Simulation summary

With r2SCAN, we obtain for Cu2PbO2 (C2/c) (-2.25% biaxial strain in the (010) plane) a theoretical bandgap energy of 0.81 eV. Measurements on unstrained Cu2PbO2 (C2/c) find a band gap of 1.7 eV (powder, optical measurement).
Calculations on HgSiO2 (Fd-3m) with HSE06 yield a theoretical bandgap energy of 1.60 eV.
Calculations on BeB₁₀C₄ (C2, monoclinic) with r2SCAN yield a theoretical bandgap energy of 1.59 eV.
With r2SCAN+rVV10, we obtain for LiTlAs2O6 (P-3) a theoretical bandgap energy of 3.07 eV.
Calculations on GeBiSbTe₄ (I-4m2, tetragonal) with HSE03 (remark: doubtful: the step to a band edge, which was taken from another method's bands, may not hold here) yield a theoretical bandgap energy of 0.22 eV. In experiments on GeBiSbTe4 (trigonal, R-3m), the band gap is 0.2 eV.
With PBE+rVV10L, we obtain for TiAl3-type NbGa₃ (fixed NbAl₃ cell) a theoretical bandgap energy of 0.00 eV.
With r2SCAN, we obtain for BaAgCuS₂ (P4/nmm, tetragonal) a theoretical bandgap energy of 0.93 eV.
Calculations on ordered Ga₁.₁₂₅Al₀.₈₇₅O₃ (P1, triclinic) with DD-RSH-CAM with spin-orbit coupling yield a theoretical bandgap energy of 6.98 eV.
Calculations on the (10-10) Cd₃Hg₃S₃TeSe₂ surface (P31m, trigonal) (slab thickness = 6.4 Å) with PBEsol yield a theoretical bandgap energy of 1.48 eV.
Calculations on Ga₂AlAs₂Sb (Imm2, orthorhombic) (-1.5% uniaxial strain parallel to [100]) with HSE06@PBE yield a theoretical bandgap energy of 1.05 eV.
With HSE06, we obtain for PbBi2S4 (R-3m) a theoretical bandgap energy of 1.34 eV.
Calculations on Y₃ScO₆ (R3, rhombohedral) with HSE06 yield a theoretical bandgap energy of 6.21 eV.
Calculations on ZrCl₃ (zirconium(III) chloride) (Pmmn, orthorhombic) with PBE0 yield a theoretical bandgap energy of 2.11 eV.
Calculations on AgTlI₂ (I4/mcm, tetragonal) ((001) biaxial strain, ε = -0.5%) with HSE06@PBE yield a theoretical bandgap energy of 1.85 eV.
With r2SCAN+rVV10, we obtain for Tc₄O₁₁F₆ (P-1, triclinic) a theoretical bandgap energy of 2.15 eV.
With HSE06@PBE, we obtain for CaF₂ (calcium difluoride) (Fm-3m, cubic) a theoretical bandgap energy of 9.48 eV. When CaF2 (Fm-3m) is measured, the band gap is 12.0 eV.